Calculated properties

| Compound | Space group | Case | Functional | Remark | Result | lab value |
|---|---|---|---|---|---|---|
| C2/m Pt3Si(10-1) on Cmce BaB2Se6(001) | - | - | r2SCAN+rVV10 | this method failed a lab check: work of separation | ideal work of separation 0.653 J m-2 | - |
| InZr₄C₂As | P6̄m2 | - | r2SCAN meta-GGA | - | ε_2^inter(0.5 eV) 23; ε_2^inter(0.75 eV) 22; ε_2^inter(1 eV) 17; ε_2^inter(1.25 eV) 17; ε_2^inter(1.5 eV) 19; ε_2^inter(2 eV) 17 | - |
| Ga₄PtSr | Cmcm | - | r2SCAN meta-GGA | - | Fermi-level density of states g(E_F) in the presence of SOC 0.28 per eV per atom | - |
| amorphous Zn74Mg15Ge11 oxide | - | - | r2SCAN+rVV10 | a learned potential made the glass | mean Z*_Ge 3.19 e; mean Z*_Mg 2.03 e; mean Z*_O -1.96 e; mean Z*_Zn 2.06 e | - |
| SiNF | Pmn2₁ | - | r2SCAN+rVV10 | - | formation energy -2.2 eV per atom | - |
| Fe₄MnGe₆ | C2 | (001) surface | r2SCAN meta-GGA | perhaps lowered by a distortion | specific surface energy 1.1 J m-2 | - |
| SnLiN | C2/m | - | r2SCAN+rVV10 | - | first-neighbor distance r(Li–N) 2.06 Å; first-neighbor distance r(Sn–N) 2.18 Å | - |
| Mg₃Sb₂ | P3̄m1 | point defect Al_{Mg}, 2d position, fractional coordinates 1/3, 2/3, 0.37 | r2SCAN+rVV10 with HSE06 band edges | - | charge-state transition level (0/+) referenced to the VBM 0.62 eV; charge-state transition level (0/+) under the CBM 0.00 eV | - |
| Na4FeRhO6 | C2 | - | r2SCAN+U | - | magnetic polarization J 0.26 T; spin polarization P at the Fermi energy 100 % | - |
| C₇H₆CuN₄ | Cmcm | - | r2SCAN+rVV10 | - | EFG V_zz (Cu) 1.79 ×10²¹ V/m²; copper electric field gradient (EFG) asymmetry parameter 0.32; size of the Cu NMR quadrupolar coupling C_Q 9.54 MHz; highest nuclear quadrupole resonance frequency of copper 4.85 MHz; EFG V_zz (N) 6.47 ×10²¹ V/m²; nitrogen electric field gradient (EFG) asymmetry parameter 0.30 | - |
| PtCuBa₂O₆ | P3̄m1 | - | r2SCAN+U | - | size of the Cu NMR quadrupolar coupling C_Q 17.5 MHz; highest nuclear quadrupole resonance frequency of copper 8.75 MHz; EFG V_zz (O) -11.0 ×10²¹ V/m²; oxygen electric field gradient (EFG) asymmetry parameter 0.45; size of the O NMR quadrupolar coupling C_Q 6.80 MHz; highest nuclear quadrupole resonance frequency of oxygen 1.97 MHz | - |
| ilmenite-structured ZnTiO₃ (101̄4)–Ag (111) interface | - | - | r2SCAN+rVV10 with HSE06 band edges | - | electron barrier height 1.29 eV | - |
| LiTlHgTe2 | C2/m | - | r2SCAN+rVV10 | - | m_e* 0.26 m0 | - |
| SnRbCsTe₃ | P1̄ | - | r2SCAN+rVV10 | - | first-neighbor distance r(Sn–Te) 2.69 Å; first-neighbor distance r(Rb–Te) 3.66 Å; first-neighbor distance r(Cs–Te) 3.79 Å | - |
| ZnAgBa₄ | P4/mmm | - | r2SCAN+rVV10 | - | ρλ product along the least favorable axis 47.8 ×10⁻¹⁶ Ω m²; degree of spin polarization of the current 2 % | - |
| SnLi₂P₂O₇ | P1̄ | - | r2SCAN meta-GGA | - | hole effective mass m_h* at 9° from [010] 4.3 m0; m* of holes at 11° from the normal to (001) 20 m0; m* of holes at 12° from the normal to (100) 31 m0 | - |
| V₅TlS₈ | Cm | - | r2SCAN and HSE06 | - | maximum longitudinal piezoelectric stress coefficient 0.24 C/m2; highest longitudinal piezoelectric charge constant d 3.3 pC/N; max. piezo charge constant d (shear mode) 8.0 pC/N; absolute value of the hydrostatic piezoelectric modulus d_h 1.0 pC/N; largest longitudinal piezoelectric voltage constant 18.9 mV m/N; maximum k_t² 0.3 % | - |
| Sn₂ZrSe₆ | P3̄m1 | - | rev-vdW-DF2 | - | bulk modulus B_0 33 GPa | - |
| GaCaGeH | P3m1 | - | DFT (PBEsol) | - | cell volume per atom 17 Å³/atom | volume = 17.90 Å³/atom (diffraction) |
| NiSb₂O₆ | P4₂/mnm | (100) surface, terminated by 3 O, with NiSb₂ beneath, from the bulk band edges | HSE06 hybrid DFT | - | surface EA 6.5 eV | - |
| Cr(Se2O5)(SeO4) | Cc | - | r2SCAN meta-GGA | - | calculated bandgap 0.3 eV | - |
| NiCu₂Tl₃Br₉ | P3̄m1 | - | r2SCAN+U+rVV10 | - | N_6s(E_F) of Tl in states/(eV·Tl atom) 0.00; N_6p(E_F) of Tl in states/(eV·Tl atom) 0.011; N_3d(E_F) of Cu in states/(eV·Cu atom) 0.38; N_3d(E_F) of Ni in states/(eV·Ni atom) 0.10; N_4p(E_F) of Br in states/(eV·Br atom) 0.35 | - |
| Pt₉Pd₄Mg₁₁ | Cmmm | - | r2SCAN meta-GGA | - | palladium electric field gradient (EFG) asymmetry parameter 1; size of the Pd NMR quadrupolar coupling C_Q 67.9 MHz; highest nuclear quadrupole resonance frequency of palladium 18.0 MHz | - |
| YSc3Ni4 | R-3m | (10-10) surface, 5.1 Å film | GAM | - | electronic DOS in a window of about ±0.2 eV centered on the Fermi energy 0.930 states/eV per atom | - |
| AuCuTi₂ | P4/mmm | - | r2SCAN meta-GGA | - | mean Ti spin magnetic moment including the spin polarization it induces 0.95 μB | - |
| BiLu₄Sb₃ | Pm3̄m | - | r2SCAN meta-GGA | - | cell volume per atom 28 Å³/atom | - |
| Zn₅Pt₂Y₄ | P2/m | - | r2SCAN meta-GGA | - | formation energy -0.6 eV per atom | - |
| β-MnS | F4̄3m | - | HSE06 hybrid DFT | - | highest magnetic moment on any atom 4.30 μB; magnetic polarization J 0.00 T; energy change from FM to the most stable non-FM ordering -120 meV per magnetic atom | ordered moment = 5 μB (β, for Mn, 4.7 K) |
| La5Bi4S | Immm | - | r2SCAN+rVV10 | - | 5d-projected electron count per La site in the occupied bands 2.0; 4f-projected electron count per La site in the occupied bands 0.2; band center ε_4f − E_F of occupied La states -1.71 eV; 6s-projected electron count per Bi site in the occupied bands 1.6; band center ε_6s − E_F of occupied Bi states -10.65 eV; 6p-projected electron count per Bi site in the occupied bands 3.7 | - |
| MnFe3 | P63/mmc | - | MEAM (force field) | - | softest optical mode frequency at q = 0 (negative if unstable) 100.0 1/cm | - |
| amorphous In52Sn28Zn20 oxide | - | - | r2SCAN+rVV10 | a learned potential made the glass | harmonic lattice specific heat C_V at 500 K 0.440 kJ/(kg K); harmonic lattice specific heat C_V at 600 K 0.453 kJ/(kg K) | - |
| AgCrTiS4 | P2/m | - | r2SCAN meta-GGA | - | C11 128 GPa; C12 39.2 GPa; C13 33.0 GPa; C22 143 GPa; C23 36.6 GPa; C33 78.7 GPa | - |